Simulation summary

| crystal | space group | system | method | result | expt. |
|---|---|---|---|---|---|
| S4 Sn5 Te1 | C2/m | - | r2SCAN+rVV10 | E_above_hull 90 meV per atom; cohesive energy per atom 3.60 eV/atom; total DOS at the Fermi energy 0.003 per eV per atom; Sommerfeld parameter γ from the bare DOS at EF 0.08 mJ/(mol K²); ρ_calc 5.50 g/cm³; formation enthalpy with spin-orbit coupling -0.372 eV/atom | - |
| Zr4GaC2Sb | P-6m2 | - | r²SCAN | E_above_hull 50 meV per atom; cohesive energy per atom 6.28 eV/atom; total DOS at the Fermi energy 0.39 per eV per atom; Sommerfeld parameter γ from the bare DOS at EF 7.28 mJ/(mol K²); ρ_calc 6.89 g/cm³; formation enthalpy with spin-orbit coupling -0.859 eV/atom | - |
| C1 In1 Mg1 Y2 | P4/mmm | - | r²SCAN | E_above_hull 71 meV per atom; cohesive energy per atom 4.45 eV/atom; total DOS at the Fermi energy 0.60 per eV per atom; Sommerfeld parameter γ from the bare DOS at EF 7.00 mJ/(mol K²); ρ_calc 5.03 g/cm³ | - |
| Al3 Cu1 O6 | C2 | - | r2SCAN+U, quasi-harmonic to first order, at constant pressure, with the electrons' part, if any | heat capacity at constant pressure at room temperature (r2SCAN+U) 170 J/(mol K) | - |
| Fe1 La3 Mn1 S7 | P63 | - | r²SCAN | heat capacity at constant volume (50 K) 80 J/(mol K); heat capacity at constant volume (100 K) 176 J/(mol K); heat capacity at constant volume (200 K) 254 J/(mol K); heat capacity at constant volume (298 K) 277 J/(mol K); heat capacity at constant volume (600 K) 294 J/(mol K); heat capacity at constant volume (1000 K) 298 J/(mol K) | - |
| Ag5 Al5 Zn2 | C2/m | - | r²SCAN | E_above_hull 47 meV per atom; cohesive energy per atom 2.93 eV/atom; total DOS at the Fermi energy 0.27 per eV per atom; Sommerfeld parameter γ from the bare DOS at EF 7.6 mJ/(mol K²); ρ_calc 6.93 g/cm³ | - |
| Co1 W1 | P4/mmm | - | PBEsol+DMFT | Sommerfeld coefficient 3.134 mJ/(mol K²) | - |
| lanthanum monogermanide (LaGe) | Pnma | - | PBEsol | lowest optical phonon frequency at Γ (imaginary shown as negative) 71.72 cm⁻¹; directionally averaged linear coefficient of thermal expansion (CTE) at room temperature 10.67 ppm/°C; heat-capacity-weighted average of the mode Grüneisen parameters at room temperature 1.419; Cp at room temperature 50.28 J/(mol K); entropy at 298.15 K 81.92 J/(mol K) | - |
| Au1 Rh2 Sc6 | Immm | - | r²SCAN | E_above_hull 51 meV per atom; cohesive energy per atom 4.95 eV/atom; total DOS at the Fermi energy 0.83 per eV per atom; Sommerfeld parameter γ from the bare DOS at EF 17.55 mJ/(mol K²); ρ_calc 6.10 g/cm³; formation enthalpy with spin-orbit coupling -0.688 eV/atom | - |
| trimanganese silicide (Mn3Si) | Pm-3n | at p = 6 GPa | PBEsol+DMFT | Sommerfeld coefficient 31.044 mJ/(mol K²) | Mn3Si (Fm-3m): Sommerfeld coefficient = 68.8 mJ/(mol K²) (roughly, at low temperatures, from the heat capacity, on a polycrystal) |
| Ca8 Ge1 Rh2 | Cm | - | r²SCAN | E_above_hull 107 meV per atom; cohesive energy per atom 3.17 eV/atom; total DOS at the Fermi energy 0.66 per eV per atom; Sommerfeld parameter γ from the bare DOS at EF 17.1 mJ/(mol K²); ρ_calc 3.05 g/cm³ | - |
| Co3PtAl4 | R3 | - | PBEsol+DMFT | Sommerfeld coefficient 24.056 mJ/(mol K²) | - |
| F3 Ge5 Li13 Ni6 O21 | Cm | - | harmonic phonons (r2SCAN, with PBEsol+U's Born charges) | lattice specific heat at 298 K in the harmonic approximation (r2SCAN) 907 J/(mol K); highest q = 0 phonon frequency from the analytic part of the r2SCAN dynamical matrix 720 cm⁻¹; softest optical mode frequency at the Γ point (r2SCAN, negative for an unstable mode) 52 cm⁻¹; zero-point vibrational energy (ZPVE) from the r2SCAN meta-GGA 69.5 meV per atom; max. phonon freq. (r2SCAN) 727 cm⁻¹; lowest wavenumber of the cell-doubling phonons calculated with r2SCAN (negative if imaginary) 27 cm⁻¹ | - |
| cobalt metal (Co) | Pm-3n | - | PBEsol+DMFT | Sommerfeld coefficient 21.96 mJ/(mol K²) | Co (hex, P63/mmc): Sommerfeld coefficient = 4.7 mJ/(mol K²) |
| B6 Ir12 Sr1 | R-3m | - | r²SCAN | E_above_hull 45 meV per atom; cohesive energy per atom 6.82 eV/atom; total DOS at the Fermi energy 0.68 per eV per atom; Sommerfeld parameter γ from the bare DOS at EF 30.2 mJ/(mol K²); ρ_calc 16.51 g/cm³; formation enthalpy with spin-orbit coupling -0.257 eV/atom | - |
| Pd3AuGa4 | R3 | - | r²SCAN | E_above_hull 17 meV per atom; cohesive energy per atom 3.92 eV/atom; total DOS at the Fermi energy 0.17 per eV per atom; Sommerfeld parameter γ from the bare DOS at EF 3.20 mJ/(mol K²); ρ_calc 10.85 g/cm³; formation enthalpy with spin-orbit coupling -0.533 eV/atom | - |
| Ca2 Pt3 Rh1 Sn4 | P-4m2 | - | r²SCAN | E_above_hull 55 meV per atom; cohesive energy per atom 4.74 eV/atom; total DOS at the Fermi energy 0.45 per eV per atom; Sommerfeld parameter γ from the bare DOS at EF 10.7 mJ/(mol K²); ρ_calc 9.45 g/cm³; formation enthalpy with spin-orbit coupling -0.753 eV/atom | - |
| V2CoNi6 | Fmmm | - | r²SCAN | E_above_hull 104 meV per atom; cohesive energy per atom 4.76 eV/atom; total DOS at the Fermi energy 0.75 per eV per atom; Sommerfeld parameter γ from the bare DOS at EF 15.93 mJ/(mol K²); ρ_calc 8.65 g/cm³ | - |
| In2 Nb2 Ru3 | R-3m | - | r²SCAN | E_above_hull 56 meV per atom; cohesive energy per atom 5.50 eV/atom; total DOS at the Fermi energy 0.39 per eV per atom; Sommerfeld parameter γ from the bare DOS at EF 6.44 mJ/(mol K²); ρ_calc 9.57 g/cm³ | - |
| Sr6PdAg5 | Cmmm | - | r²SCAN | E_above_hull 66 meV per atom; cohesive energy per atom 2.72 eV/atom; total DOS at the Fermi energy 0.72 per eV per atom; Sommerfeld parameter γ from the bare DOS at EF 20.3 mJ/(mol K²); ρ_calc 5.63 g/cm³ | - |
| B1 Co4 P3 | Pm | - | r²SCAN | E_above_hull 75 meV per atom; cohesive energy per atom 4.79 eV/atom; total DOS at the Fermi energy 0.18 per eV per atom; Sommerfeld parameter γ from the bare DOS at EF 3.36 mJ/(mol K²); ρ_calc 6.76 g/cm³ | - |
| Al1 Ru1 Zr1 | Pnma | - | r²SCAN | E_above_hull 79 meV per atom; cohesive energy per atom 5.86 eV/atom; total DOS at the Fermi energy 0.56 per eV per atom; Sommerfeld parameter γ from the bare DOS at EF 3.96 mJ/(mol K²); ρ_calc 7.12 g/cm³ | - |
| Fe8 O9 | P-1 | - | harmonic phonons (r2SCAN+U, with PBEsol+U's Born charges) | phonon entropy at 298 K calculated with r²SCAN+U 352 J/(mol K); harmonic lattice specific heat at T = 298 K at the r²SCAN+U level 348 J/(mol K); min ωph(q) over cell-doubling q (r2SCAN+U, < 0 if imaginary) 63 cm⁻¹; r2SCAN+U top-to-bottom frequency ratio of the first phonon gap (1 if gapless) 1; max. phonon frequency at q = 0 (r2SCAN+U, without NAC) 557 cm⁻¹; largest imaginary phonon frequency (r2SCAN+U, reported as negative, 0 if none) 0 cm⁻¹ | - |
| Ba12 Pd7 Sr1 | R-3 | - | r²SCAN | E_above_hull 28 meV per atom; cohesive energy per atom 3.19 eV/atom; total DOS at the Fermi energy 0.40 per eV per atom; Sommerfeld parameter γ from the bare DOS at EF 19.0 mJ/(mol K²); ρ_calc 4.70 g/cm³ | - |